Simulation summary

- Sc3SeS in No. 129: r²SCAN+D4 volume 20.5 Å³ per atom
- Cs3ClF6 in No. 71: DFT-r2SCAN volume 22.7 Å³ per atom
- LaPt3Ge in P4mm: HISS volume 19.1 Å³ per atom
- PbCd5Cl12 in No. 12: r²SCAN+rVV10 volume 25.6 Å³ per atom
- Cu2Zn in Cmmm: DFT-r2SCAN volume 12.1 Å³ per atom
- Fe2AlSb in P-3m1: r²SCAN+rVV10 volume 16.9 Å³ per atom
- RbLi2SbS4 in No. 121: r²SCAN+rVV10 volume 24.6 Å³ per atom
- Hf5In7Ga5Sn3 in No. 22: DFT (LDA) volume 19.3 Å³ per atom
- BaSiSb2 in No. 122: HSE06+D3 volume 31.1 Å³ per atom
- C38H22 in No. 14, at 0.5 gigapascals: PET-MAD-S 1.6+D3(BJ) (machine-learned potential) volume 9.9 Å³ per atom; vs observed: C38H22 (P21/c) at ambient pressure: volume = 10.64 Å³/atom (173 K, diffraction)
- Sn7C in No. 6: HSE12s volume 29.3 Å³ per atom
- double perovskite Sr2CrTaO6: r²SCAN+U volume 12.3 Å³ per atom
- BaP2 in No. 7: r²SCAN+rVV10 volume 26.6 Å³ per atom
- WMnO4 in Cmcm: DFT-PBEsol (remark: not the ground state) volume 13.9 Å³ per atom; vs observed: WMnO4 (P2/c): volume = 11.50 Å³/atom (diffraction)
- TiPd2 in No. 139: EAM (force field) (remark: doubtful: it relaxed to a cell whose proportions differ from the given one's by over 8%) volume 16.3 Å³ per atom
- MnRh in No. 65: DFT-r2SCAN volume 13.8 Å³ per atom; vs observed: MnRh (Pm-3m): volume = 14.20 Å³/atom (diffraction)
- TiTaNbC3 in No. 164: MS-B86bl volume 10.8 Å³ per atom
- Ti6VRu5 in Immm: DFT-r2SCAN volume 14.6 Å³ per atom
- Fe2NbV3(PO4)6 in P1: r²SCAN+U volume 12.4 Å³ per atom
- MoCu2B4 in No. 71, +1.5% [010] uniaxial strain: DFT-PBEsol volume 8.8 Å³ per atom
- La5ZnPb3 in No. 193: DFT-r2SCAN volume 32.4 Å³ per atom
- Cu2GaAlSe4 in I-4: DFT-r2SCAN volume 21.7 Å³ per atom
- Pd2Te2SeS in P3m1: r²SCAN+D3(BJ) volume 21.1 Å³ per atom
- Ga2Se2S in No. 109: r²SCAN+rVV10 volume 27.0 Å³ per atom